First-principles data

formula  symmetry  method  remark  result  experiment
PtGa  P213  the RPA on formation and cohesion (on r2SCAN's orbitals)  -  RPA-calculated E_form -0.70 eV per atom; cohesive energy in the random-phase approximation 4.85 eV per atom  formation enthalpy -114.6 kJ/mol (298 K, direct synthesis calorimetry)
tetragonal BaC2  I4/mmm  the RPA on formation and cohesion (on r2SCAN's orbitals)  -  RPA-calculated E_form -0.20 eV per atom; cohesive energy in the random-phase approximation 5.53 eV per atom  formation enthalpy -18 kcal/mol (298 K)
orthorhombic As2La3S  Immm, No. 71  the RPA on formation and cohesion (on r2SCAN's orbitals)  from grey As  RPA-calculated E_form -1.91 eV per atom  -
tetragonal Ag4Mg2Sr  I4/mmm, No. 139  the RPA on formation and cohesion (on r2SCAN's orbitals)  -  RPA-calculated E_form -0.21 eV per atom; cohesive energy in the random-phase approximation 2.38 eV per atom  -